Calculated properties

## RhFeTi$_{4}$ [No. 123]
DFT (PBEsol) results
density of states within about 0.2 eV of the Fermi level: 0.814 states/eV per atom
shear modulus (Hill average): 78.20 GPa
Young's modulus (Hill average): 203.6 GPa
elastic constant C11: 308.4 GPa
elastic constant C12: 101.6 GPa
elastic constant C13: 118.6 GPa

## orthorhombic As1 Li1 Rb2 [Cmcm]
r2SCAN+rVV10 shifted to the HSE06 gap results
refractive index at long wavelengths: 2.41
electronic permittivity: 5.80
refractive index at 589 nm: 2.89
birefringence at long wavelengths: 0.039
birefringence at 589 nm: 0.057
onset of direct absorption at 1 per μm: 1.60 eV

## Zn$_{2}$CdMg$_{2}$Te$_{5}$ [No. 119]
HSE06 with spin-orbit coupling results
calculated band gap: 2.04 eV

## Al$_{3}$Zn [No. 65]
r2SCAN meta-GGA results
unscreened plasma energy of free electrons: 10.55 eV
least unscreened plasma energy over polarisations: 10.47 eV
lowest plasmon: 15.61 eV
plasmonic quality −ε1/ε2 at 633 nm: 1.1
sunlight absorbed by an opaque piece: 11 %
daylight through a 10 nm film: 7 %

## AlGaAsP [No. 160]
r2SCAN + SOC results
undoped conductivity over relaxation time (900 K): 0.00048 ×10¹⁸ per Ω m s

## VInO$_{4}$-V, F-for-O substitution (F$_{O}$), Wyckoff site 4g, x = 0.29, y = 0.4, z = 0.04, growth conditions minimizing the defect's E$_{form}$
r2SCAN with HSE06 band edges results
remark: further charges may be stable
formation energy with Fermi level in mid gap: -0.74 eV

## AgCsTe [No. 129]
BEEF-vdW results
lowest optical phonon at the zone centre (negative if imaginary): 26.03 cm⁻¹

## a-Mo$_{72}$Ti$_{16}$Si$_{12}$
r2SCAN meta-GGA results
remark: a learned potential made the glass
density: 8.45 g/cm³

## chalcopyrite AlGaAs$_{2}$, temp. 300 K
r2SCAN meta-GGA results
median free path (heat carriers): 400 nm
median speed (heat carriers): 2.8 km/s
median lifetime (heat carriers): 140 ps

## ZnRuLa$_{2}$C [No. 123]
r2SCAN meta-GGA results
reflectance (450 nm): 49 %
reflectance (550 nm): 57 %
reflectance (633 nm): 58 %
reflectance (650 nm): 59 %

## Ba2Ga5Sn3 [P-4m2]
r2SCAN meta-GGA results
resistivity times mean free path along worst axis: 183 ×10⁻¹⁶ Ω m²

## Au$_{2}$BaGeSe$_{2}$S$_{2}$ [No. 5]
r2SCAN+rVV10 results
mean electron mass: 0.40 electron masses

## CdMg$_{2}$Se$_{3}$ [No. 9]
r2SCAN+rVV10 results
vibrational free energy (50 K): 31 meV/atom
vibrational free energy (100 K): 26 meV/atom
vibrational free energy (200 K): 4 meV/atom
vibrational free energy (298 K): -28 meV/atom
vibrational free energy (600 K): -169 meV/atom
vibrational free energy (1000 K): -415 meV/atom

## IrY$_{3}$Si$_{3}$ [No. 12]
r2SCAN meta-GGA results
states at the Fermi level per eV per atom of its element (Y 4d): 0.67
states at the Fermi level per eV per atom of its element (Ir 5d): 0.48
states at the Fermi level per eV per atom of its element (Si 3p): 0.22

## double perovskite IrCaBa$_{2}$O$_{6}$
r2SCAN meta-GGA results
mean electron mass: 1.00 electron masses

## ScEr$_{3}$Tl$_{4}$S$_{8}$ [No. 166]
r2SCAN+rVV10 results
nearest neighbours (Sc–S): 2.63 Å
nearest neighbours (Er–S): 2.70 Å
nearest neighbours (Tl–S): 3.18 Å

## SiO2 [I-43m]
HSE06 hybrid DFT results
calculated least direct gap: 7.69 eV
experimental value: SiO2 (P42/mnm): optical gap = 8.75 eV (single crystal, 290 K, optical absorption threshold)

## Sc$_{3}$Na$_{4}$AsS$_{8}$ [No. 166]
r2SCAN meta-GGA results
volume: 20.1 Å³ per atom

## C$_{24}$H$_{12}$Cl$_{6}$ [No. 2]
r2SCAN+D3(BJ) results
remark: doubtful: the cell isn't fully relaxed
volume: 12.6 Å³ per atom

## Ta$_{2}$Cu$_{3}$Tl$_{3}$S$_{8}$ [No. 5], W-for-Ta substitution (W$_{Ta}$), at the defect's most favorable μ limit
r2SCAN+rVV10 with HSE06 band edges results
formation energy with Fermi level at valence band top (charge +1): -0.75 eV
formation energy with Fermi level at valence band top (charge 0): 0.94 eV
formation energy with Fermi level at valence band top (charge -1): 3.44 eV
formation energy with Fermi level at valence band top (charge -2): 6.29 eV

## BiLi$_{6}$P [No. 166]
r2SCAN meta-GGA results
mean electron mass: 0.38 electron masses

## AuCuCa$_{2}$N [No. 11]
r2SCAN meta-GGA results
wavelength (dip in reflectance): 640 nm
reflectance (dip in reflectance): 34 %

## AlAgS$_{2}$ [No. 84]
WC results
remark: doubtful: it relaxed to a cell whose proportions differ from the given one's by over 8%
elastic constant C13: 7.54 GPa
elastic constant C33: 67.97 GPa
elastic constant C44: 2.15 GPa
Poisson's ratio (Hill average): 0.344
longitudinal speed of sound in a polycrystal: 2.823 km/s
transverse speed of sound in a polycrystal: 1.377 km/s

## TiFe$_{2}$Sr$_{3}$O$_{9}$ [No. 164]
r2SCAN+U results
calculated whole band gap of the insulating spin: 1.43 eV